Calculated properties

At the r2SCAN meta-GGA level, rhombohedral CuSb3(PO4)6 (space group R3, #146) shows a volume per atom of 12.8 Å^3/atom.
According to r²SCAN+rVV10, monoclinic ThPo2I2 (space group C2/m, #12) has a volume per atom of 41.1 Å^3/atom.
At the r²SCAN+rVV10 level, Ag2Br6Cl (space group C2/c) shows a volume per atom of 29.1 Å^3/atom.
According to r2SCAN meta-GGA, Pd3SbTe (space group Pmc21) has a volume per atom of 21.4 Å^3/atom.
According to r2SCAN meta-GGA, majindeite (Mg2Mo3O8) has a volume per atom of 10.9 Å^3/atom. Experiment gives it a volume of 10.93 Å³/atom (293 K, diffraction).
According to r2SCAN meta-GGA, tetragonal Zr2ZnAl (space group P4/mmm, #123) has a volume per atom of 18.8 Å^3/atom.
At the rev-vdW-DF2 level, triclinic Ge6TeSe3S2 (space group P1, #1) shows a volume per atom of 24.1 Å^3/atom.
At the r2SCAN meta-GGA level, trigonal LaCuS2 (space group P3m1, #156) (at 3 GPa) shows a volume per atom of 21.8 Å^3/atom. In the lab, LaCuS2 (P21/c) at ambient pressure shows a volume of 20.70 Å³/atom (diffraction).